Task: give the experimental result for TmFeO3 (Pnma, 20 atoms per cell, diffraction).
Answer: unit cell volume 222.1 Å³

Q: What unit cell volume has been measured for FeRh (Pm-3m, Z = 1, diffraction)?
A: 26.81 Å³.

Q: What unit cell volume has been measured for SrMoO4 (scheelite type, I41/a, 24 atoms per cell)?
A: 346.5 Å³.

Q: What unit cell volume has been measured for Er4FeGa12 (Im-3m, 34 atoms per cell)?
A: 608.1 Å³.

Q: What unit cell volume has been measured for TiN (Fm-3m, 8 atoms per cell, powder)?
A: 76.28 Å³.

Q: What unit cell volume has been measured for Tl (hcp, P63/mmc, 2 atoms per cell, 291 K)?
A: 57.17 Å³.

Q: What unit cell volume has been measured for C11H8BrN3O (P-1, Z = 2, 173 K, diffraction)?
A: 524.6 Å³.

Task: give the experimental result for Gd3Fe5O12 (garnet, Ia-3d, 160 atoms per cell, 298 K).
Answer: unit cell volume 1940 Å³

Task: give the experimental result for Ti2O3 (R-3c, hexagonal axes, 30 atoms per cell).
Answer: unit cell volume 312.9 Å³

Task: give the experimental result for Rb2PaF7 (C2/c, Z = 4, 100 K, diffraction).
Answer: unit cell volume 654 Å³

Task: give the experimental result for CuBi2O4 (I4, Z = 4, diffraction).
Answer: unit cell volume 418.4 Å³

Q: What unit cell volume has been measured for UPt2Si2 (CaBe2Ge2 type, P4/nmm, 10 atoms per cell)?
A: 170.7 Å³.

Q: What unit cell volume has been measured for Ni2GeO4 (Fd-3m, 56 atoms per cell, powder XRD)?
A: 555 Å³.

Task: give the experimental result for CuAgH12C3S3N7 (C2/m, Z = 4, 298 K, diffraction).
Answer: unit cell volume 1297 Å³

Q: What unit cell volume has been measured for ZnSb2O4 (P42/mbc, Z = 4, diffraction)?
A: 427.9 Å³.

Q: What unit cell volume has been measured for CuC6N8H10Cl4 (P21/c, Z = 2, 150 K, diffraction)?
A: 670.5 Å³.

Q: What unit cell volume has been measured for UBe13 (fcc, Fm-3c, 112 atoms per cell)?
A: 1069 Å³.

Task: give the experimental result for K4V6Te3O24 (R-3c, hexagonal axes, 222 atoms per cell, 293 K, diffraction).
Answer: unit cell volume 3485 Å³

Task: give the experimental result for H6C2I2N (P-1, Z = 2, 295 K, diffraction).
Answer: unit cell volume 324.3 Å³

Q: What unit cell volume has been measured for Ca (Fm-3m, 4 atoms per cell, 299 K, diffraction)?
A: 174.5 Å³.

Q: What unit cell volume has been measured for H8PbC6I4N4 (C2/c, 92 atoms per cell, 223 K, diffraction)?
A: 1588 Å³.

Task: give the experimental result for Ni2P (P-62m, Z = 3, Guinier X-ray powder diffraction).
Answer: unit cell volume 100.9 Å³

Task: give the experimental result for Ca2Ga2GeO7 (tetragonal melilite-type, P-421m, Z = 2, X-ray diffraction).
Answer: unit cell volume 324.6 Å³

Q: What unit cell volume has been measured for NaCl (Fm-3m, Z = 4)?
A: 179.7 Å³.